First-principles data

Q: What does r2SCAN+U+rVV10 give for CdCl2-type NiCl2 (R-3m)?
A: The site magnetic moment (max.) is 1.67 μB, the saturation magnetic polarisation J_s is 0.00 T and the energy by which FM order is favored over the best competing order is -1 meV per magnetic atom.
Experiment gives NiCl2 (R-3m) an ordered moment of 2.11 μB (for Ni).

Task: estimate the DFT-r2SCAN result for HfNi12Zn3 (Im-3m).
Answer: site magnetic moment (max.) 0.42 μB, saturation magnetic polarisation J_s 0.27 T, magnitude of the spin polarization at the Fermi level 54 % and energy by which FM order is favored over the best competing order 24 meV per magnetic atom

Q: What does r2SCAN+U give for SrLa2MnO6 (Pc)?
A: The site magnetic moment (max.) is 2.67 μB, the saturation magnetic polarisation J_s is 0.00 T and the energy by which FM order is favored over the best competing order is -2 meV per magnetic atom.

Task: estimate the DFT-r2SCAN result for Mn2FeGe (I-4m2).
Answer: site magnetic moment (max.) 3.53 μB, saturation magnetic polarisation J_s 0.35 T, magnitude of the spin polarization at the Fermi level 18 % and energy by which FM order is favored over the best competing order -81 meV per magnetic atom

Task: estimate the r2SCAN+U result for monoclinic tungsten(IV) oxide.
Answer: site magnetic moment (max.) 0.64 μB, saturation magnetic polarisation J_s 0.00 T and energy by which FM order is favored over the best competing order -169 meV per magnetic atom

Task: estimate the DFT-r2SCAN result for Co2VAl (Fm-3m).
Answer: site magnetic moment (max.) 1.12 μB, saturation magnetic polarisation J_s 0.50 T, magnitude of the spin polarization at the Fermi level 100 % and energy by which FM order is favored over the best competing order 99 meV per magnetic atom
As measured, it has an ordered moment of 0.92 μB (for Co) and a saturation moment per atom of 0.412 μB (L2_1/B2, partial B2 disorder).